Simulation summary

At the MACE-MPA-0 (machine-learned potential) level, cadmium(II) sulfide (R3m) (remark: without LO-TO splitting) shows a highest-frequency Γ mode without LO–TO splitting of 274 cm^-1. Experiment gives CdS (F-43m) a highest zone-centre phonon of 246 cm⁻¹ (film, 4.1 nm, 100 K, in situ resonant Raman).
At the r2SCAN level, SrMgZn₂F₈ (Cmmm) shows an average Bader volume of Sr of 16.3 Å3, an average Bader volume of Mg of 4.6 Å3, an average Bader volume of Zn of 9.2 Å3 and an average Bader volume of F of 14.6 Å3.
At the r2SCAN level, Y2IrPd3Ge4 (P4mm) shows a position of the reflectivity dip of 420 nm and a reflectance at the dip of 33 %.
According to r2SCAN, ScMg2Sn3 (Cmmm) has a plasma energy ħω_p of 6.08 eV, a root-mean-square Fermi velocity of 8.85 ×10⁵ m/s, a ρ0 × λ of 12.5 ×10⁻¹⁶ Ω m², a lowest free-carrier plasma energy of 5.10 eV, a maximum Drude plasma frequency of 6.61 eV and an electrical resistivity times electron mean free path (ρ·λ) for transport along the best axis of 11.2 ×10⁻¹⁶ Ω m².
According to r2SCAN, Ti₂AlSn (I4̄m2) has a plasma energy ħω_p of 3.70 eV, a root-mean-square Fermi velocity of 3.91 ×10⁵ m/s, a ρ0 × λ of 14.7 ×10⁻¹⁶ Ω m², a lowest free-carrier plasma energy of 3.59 eV, a maximum Drude plasma frequency of 3.75 eV and an electrical resistivity times electron mean free path (ρ·λ) for transport along the best axis of 13.9 ×10⁻¹⁶ Ω m².
At the r2SCAN level, the (312) surface plane of Rb₃LiZn₂Mo₄O₁₆ (I4̄2d) (on: cation) shows an adsorption energy for H₂O bound to a cationic metal or metalloid centre of -1.18 eV, an adsorption energy for NH₃ bound to a cationic metal or metalloid centre of -1.33 eV and a H₂O adsorption energy minus NH₃ adsorption energy on a metal/metalloid cation of 0.14 eV.
According to HSE06, Ba₂NiPoO₆ (C2/m) has a theoretical band gap of 2.09 eV.
At the r2SCAN with HSE06 band edges level, a substitutional Ho impurity at the Ca site (Ho_Ca) in petedunnite (CaZnSi₂O₆) (at the allowed chemical potentials that minimize its formation energy) (remark: further charges may be stable) shows a formation energy in the +1 charge state with the Fermi level at the valence band maximum of -2.86 eV and a formation energy in the -1 charge state with the Fermi level at the valence band maximum of 8.38 eV.
According to r2SCAN+rVV10, BaCa2PuCl8 (P2/m) has a Pu magnetic moment of 5.43 Bohr magnetons.
According to r2SCAN, 10H-ZnS (P63mc) (-2.4% biaxial strain in the (0001) plane) has an ε(0) of 8.2. Measurements on unstrained ZnS (ZnS type) find a static permittivity of 8.3.
At the HSE06 level, LaSc₂S₄ (Cmcm) shows a theoretical band gap of 0.00 eV.
At the r2SCAN+D3(BJ) level, 1T-TaS2 (P-3m1) shows a density of states within about 0.2 eV of the Fermi energy of 0.504 states/eV per atom and an average Fermi velocity of 5.319 10⁵ m/s.
According to PBEsol, Sr2GeO4 (Ama2) has a lowest ω_opt(Γ) (< 0 if imaginary) of 66.91 cm^-1, an average high-frequency dielectric constant of 3.456 and a long-wavelength refractive index n∞ averaged over polarisation directions of 1.859.
According to r2SCAN, lanthanum cobalt manganese oxide (C2/m) has an E_f of -2.83 eV/atom.
According to r2SCAN, pyrochlore bismuth pyrostannate (Fd3̄m) has a shear modulus of elasticity of 80 GPa and a modulus of elasticity of 208 GPa.
At the r2SCAN+U level, CoSn(SO₄)₂ (P1̄) shows a largest spin magnetic moment in an atom-centered sphere of 2.62 Bohr magnetons.
At the r2SCAN+rVV10 level, C₉H₁₃ClNO₂P (P1̄) shows an elastic stiffness constant C45 of 0.8 GPa, an elastic stiffness constant C46 of 0.2 GPa and an elastic stiffness constant C56 of -1.3 GPa.
At the HSE06 level, Sr₂(CN₂)I₂ (C2/m) shows a theoretical direct band gap of 5.22 eV, a theoretical band gap with SOC of 4.84 eV and a theoretical direct gap Eg,dir with spin-orbit coupling included of 4.97 eV.
At the r2SCAN level, the (010) surface plane of Ca₄RhAg (C2/c) (terminated by 2 Ca over Ag) shows a specific surface energy of 0.50 J m⁻².
At the r2SCAN level, SnB₂O₃F₂ (P31m) (remark: signs depend on the cell's orientation) shows an electronic part of the linear electro-optic coefficient r33 of -0.40 pm/V, an electronic part of the linear electro-optic coefficient r51 of 0.10 pm/V, an electronic part of the linear electro-optic coefficient r13 of 0.10 pm/V and an electronic part of the linear electro-optic coefficient r11 of -0.61 pm/V.
According to r2SCAN+U, Y₂CuFeO₆ (P2₁/c) has a (Vxx − Vyy)/Vzz at the Y site of 0.39 and a (Vxx − Vyy)/Vzz at the Cu site of 0.05.
According to r2SCAN, ordered AlAs₀.₅P₀.₅ (P4̄m2) (temperature: 600 K) has a frequency at 50% cumulative lattice thermal conductivity of 73 cm^-1 and a frequency at 90% cumulative lattice thermal conductivity of 162 cm^-1.
According to PBEsol, ordered Sc₀.₆₂₅Ga₀.₃₇₅N (P2/m) has a harmonic mean of the directional hole effective masses of 0.504 m_0.
According to PBEsol+SOC, LaNiO₄ (P1̄) (uniaxially strained by +2% along [001], zero transverse strain) has a density of states within about 0.2 eV of the Fermi energy of 0.524 states/eV per atom, a largest local magnetic moment (spin contribution) of 0.493 Bohr magnetons and a magnitude of the largest atomic orbital magnetic moment of 0.073 Bohr magnetons.